Computed values

CaZn2As2 (P-3m1) by DFT (PBE) => cell volume per atom 21.4 Å³/atom [measured: volume = 21.03 Å³/atom (diffraction)]
cooperite (platinum monosulfide) by DFT (LDA) => calculated electronic band gap 0.33 eV [measured: band gap = 0.64 eV (thermal gap)]
Ra2LuPaO6 (Fm-3m) by DFT (r2SCAN) => ρ 9.33 g/cm³, decomposition energy ΔE_d (compound minus competing phases) -94 meV atom⁻¹, cohesive energy (E_coh) 6.65 eV/atom
GaAlN2 (P3m1), under biaxial strain of +1.2% in the (0001) plane by HSE06@PBE => calculated electronic band gap 4.05 eV
Ca2PoCl2 (R-3m) by rev-vdW-DF2 => exfoliation energy normalised by in-plane area 10.0 meV Å⁻²
Ca2PbMoO6 (Pc) by DFT (r2SCAN) => ρ 5.82 g/cm³, cohesive energy (E_coh) 5.47 eV/atom
Ga2SeS, two-dimensional (2D) nanosheet by PET-OMAD-S (machine-learned potential) => formation energy from the elements -0.60 eV/atom
Cu2SbAsS4 (P21/c) by DFT (r2SCAN) => formation energy from the elements -0.28 eV/atom
C15 SrPt2 by DFT (r2SCAN) => cell volume per atom 19.9 Å³/atom
D019 MoIr3 by DFT (r2SCAN) => formation energy from the elements -0.36 eV/atom
K3TiS4 (C2/m) by hybrid DFT (HSE06) => calculated electronic band gap 1.56 eV
CdSc2Se4 (P-3m1), non-spin-polarized by r2SCAN+rVV10 => compression modulus 46 GPa
SrZnAsF (P4/nmm) by r2SCAN+rVV10 (remark: without LO-TO splitting) => maximum zone-center phonon frequency (no LO-TO splitting) 303 cm-1
Al(OH)F2·H2O (C2/m) by r2SCAN+rVV10 => ρ 2.40 g/cm³, decomposition energy ΔE_d (compound minus competing phases) 17 meV atom⁻¹, cohesive energy (E_coh) 4.54 eV/atom
PbSnI6 (R3), two-dimensional (2D) nanosheet, 2 monolayers by rev-vdW-DF2 => cleavage energy E_cl 0.21 J/m²
silicon diselenide (I-42d) by r2SCAN+rVV10 => cell volume per atom 25.6 Å³/atom [measured: SiSe2 (Ibam): volume = 28.28 Å³/atom (diffraction)]
V2BO4 (Imm2) by DFT (PBE) => ρ 5.05 g/cm³, decomposition energy ΔE_d (compound minus competing phases) 67 meV atom⁻¹, cohesive energy (E_coh) 6.39 eV/atom, Fermi-level density of states 0.17 per eV per atom
AgMoO3 (Pm-3m), wavelength: 633, thickness: 200 by DFT (PBEsol) => b* (yellowness/blueness) -9, C*_ab 11, flat-surface solar absorptance 51 %, T_vis (daylight, 200 nm thick film) 2 %, energy width of the hyperbolic regime 0.00 eV, reflectance contrast between polarisations at 633 nm 0 points
NaAgIn4Bi (P4/mmm) by r2SCAN+rVV10 => magnetic moment per atom 0.00 μB per atom
Mg5InGa (P4/mmm) by DFT (r2SCAN) => energy width of the hyperbolic regime 0.00 eV, C*_ab 4, color coordinate L* 89, a* value -1, b* (yellowness/blueness) -4, smallest principal value of ħω_p 4.80 eV
AgInGeSe4 (I-4) by r2SCAN+rVV10 => formation energy from the elements -0.43 eV/atom
BaIr2Ge2 (P21/c), (100) surface by r2SCAN+rVV10 => E_surf 1.28 J/m²
ScAuSn (P63/mmc) by DFT (PBEsol) => formation energy from the elements -0.66 eV/atom
rubidium tetrafluoroborate (F-43m) by DFT (r2SCAN) => formation energy from the elements -3.16 eV/atom [measured: RbBF4 (Pnma): formation enthalpy = -1880 kJ/mol]